Calculations on C3H4N6O4 (Pna21) with r2SCAN+rVV10 yield a volume of 9.2 Å³ per atom. When C3H4N6O4 (Pna21) is measured, the volume is 9.60 Å³/atom (150 K, diffraction).
Calculations on BaMgIn2Ga2 (P-3m1) with r2SCAN (remark: elastically unstable) yield a density of 5.62 g/cm³.
With r2SCAN, we obtain for BaBi₂O₆ (Fddd) an electron Frohlich coupling of 2.02, an electron polaron binding of 93 meV, an electron polaron mass of 0.69 m_e, a hole Frohlich coupling of 4.75, a hole polaron binding of 230 meV and a mean longitudinal polar phonon of 45 meV.
With HSE06, we obtain for P vacancy in Sr3Al2P4 (C2/c) (site 8f at 0.16 0.08 0.58) a transition level above valence band (0/-1) of 1.69 eV and a transition level below conduction band (0/-1) of 0.29 eV.